DFT-r2SCAN gives ScNi4Ir (F-43m, no. 216) a formation energy relative to the convex hull of 65 meV per atom, an atomization energy per atom of 5.27 eV per atom, a DOS at the Fermi level of 1.13 per eV per atom, a band-structure Sommerfeld coefficient γ_band of 16.02 mJ/(mol K²), a volumetric mass density of 10.51 g/cm3 and an energy of formation including the spin-orbit interaction of -0.315 eV per atom.
DFT-r2SCAN predicts that CuIrAsO6 (P-31c, no. 163) has a formation energy relative to the convex hull of 84 meV per atom, an atomization energy per atom of 4.35 eV per atom, a DOS at the Fermi level of 0.30 per eV per atom, a band-structure Sommerfeld coefficient γ_band of 6.39 mJ/(mol K²), a volumetric mass density of 7.67 g/cm3 and an energy of formation including the spin-orbit interaction of -0.926 eV per atom.
DFT-r2SCAN predicts that Mg5Rh6Ge (Immm, no. 71) has a formation energy relative to the convex hull of 0.0 meV per atom, an atomization energy per atom of 4.34 eV per atom, a DOS at the Fermi level of 0.36 per eV per atom, a band-structure Sommerfeld coefficient γ_band of 10.3 mJ/(mol K²) and a volumetric mass density of 7.78 g/cm3.
DFT-r2SCAN predicts that Mn2Pd8In (C2/m, no. 12) has a formation energy relative to the convex hull of 16 meV per atom, an atomization energy per atom of 4.21 eV per atom, a DOS at the Fermi level of 0.30 per eV per atom, a band-structure Sommerfeld coefficient γ_band of 7.9 mJ/(mol K²) and a volumetric mass density of 10.63 g/cm3.
PBEsol+DMFT predicts that ZrNbAl (I4/mmm) has an electronic specific-heat coefficient γ of 7.122 mJ/(mol K²).
DFT-r2SCAN predicts that TiVZn6 (P4/mmm, no. 123) has a formation energy relative to the convex hull of 0.0 meV per atom, an atomization energy per atom of 2.44 eV per atom, a DOS at the Fermi level of 0.44 per eV per atom, a band-structure Sommerfeld coefficient γ_band of 8.24 mJ/(mol K²) and a volumetric mass density of 7.15 g/cm3.
DFT-r2SCAN predicts that Fe6RhPd (Cmmm, no. 65) has a formation energy relative to the convex hull of 47 meV per atom, an atomization energy per atom of 4.76 eV per atom, a DOS at the Fermi level of 0.61 per eV per atom, a band-structure Sommerfeld coefficient γ_band of 11.52 mJ/(mol K²) and a volumetric mass density of 8.86 g/cm3.
DFT-PBEsol predicts that copper indium selenide (CuInSe2) (P3m1, no. 156) has a lowest zone-center optical phonon frequency (negative if imaginary) of 29.39 cm⁻¹, a mean coefficient of linear thermal expansion at room temperature of 7.091 10⁻⁶/K, a linear thermal expansion coefficient perpendicular to the c axis at room temperature of 7.085 10⁻⁶/K, a c-axis coefficient of thermal expansion (CTE) at room temperature of 7.104 10⁻⁶/K, a thermodynamic Grüneisen parameter γth at room temperature of 0.763 and a molar heat capacity at constant pressure and 300 K of 96.24 J/(mol K). When CuInSe2 (I-42d) is measured, the linear thermal expansion coefficient is 6.6 10⁻⁶/K, the linear thermal expansion coefficient is 9.15 10⁻⁶/K (in the basal plane, 300 K, powder X-ray diffraction) and the linear thermal expansion coefficient is 8.6 10⁻⁶/K (along c).
DFT-r2SCAN predicts that TiVCr (Amm2, no. 38) has a formation energy relative to the convex hull of 83 meV per atom, an atomization energy per atom of 4.21 eV per atom, a DOS at the Fermi level of 1.24 per eV per atom, a band-structure Sommerfeld coefficient γ_band of 8.79 mJ/(mol K²) and a volumetric mass density of 5.93 g/cm3.
PBEsol+DMFT gives Ta3Ru (P4/mmm, no. 123) an electronic specific-heat coefficient γ of 3.872 mJ/(mol K²).
DFT-r2SCAN predicts that Mg3Ni8Sn (R3m) has a formation energy relative to the convex hull of 39 meV per atom, an atomization energy per atom of 3.93 eV per atom, a DOS at the Fermi level of 0.91 per eV per atom, a band-structure Sommerfeld coefficient γ_band of 25.8 mJ/(mol K²), a volumetric mass density of 7.05 g/cm3 and an energy of formation including the spin-orbit interaction of -0.131 eV per atom.
DFT-r2SCAN gives BaZn2AlSi (Imm2, no. 44) a formation energy relative to the convex hull of 27 meV per atom, an atomization energy per atom of 2.97 eV per atom, a DOS at the Fermi level of 0.27 per eV per atom, a band-structure Sommerfeld coefficient γ_band of 3.20 mJ/(mol K²) and a volumetric mass density of 5.05 g/cm3.
r2SCAN+rVV10 gives amorphous B53C26H16Si5 at 2.004 g/cm³ (remark: a learned potential made the glass) a vibrational entropy S_vib at room temperature of 0.904 k_B per atom and a zero-point energy of 148 meV per atom.
DFT-r2SCAN predicts that Zr6RhPd (R-3) has a formation energy relative to the convex hull of 95 meV per atom, an atomization energy per atom of 5.77 eV per atom, a DOS at the Fermi level of 0.99 per eV per atom, a band-structure Sommerfeld coefficient γ_band of 18.72 mJ/(mol K²) and a volumetric mass density of 7.73 g/cm3.
r2SCAN+rVV10 predicts that cesium hexachloroprotactinate(IV) (Cs2PaCl6) (Fm-3m, no. 225) has a vibrational entropy at 50 K of 92.7 J/(mol K), a vibrational entropy at 100 K of 194.4 J/(mol K), a vibrational entropy at 200 K of 326.7 J/(mol K), a vibrational entropy at 298 K of 410.4 J/(mol K), a vibrational entropy at 600 K of 564.3 J/(mol K) and a vibrational entropy at 1000 K of 678.6 J/(mol K).
DFT-r2SCAN predicts that Cu13P2 (P-1) has a formation energy relative to the convex hull of 66 meV per atom, an atomization energy per atom of 3.81 eV per atom, a DOS at the Fermi level of 0.23 per eV per atom, a band-structure Sommerfeld coefficient γ_band of 8.0 mJ/(mol K²) and a volumetric mass density of 8.25 g/cm3.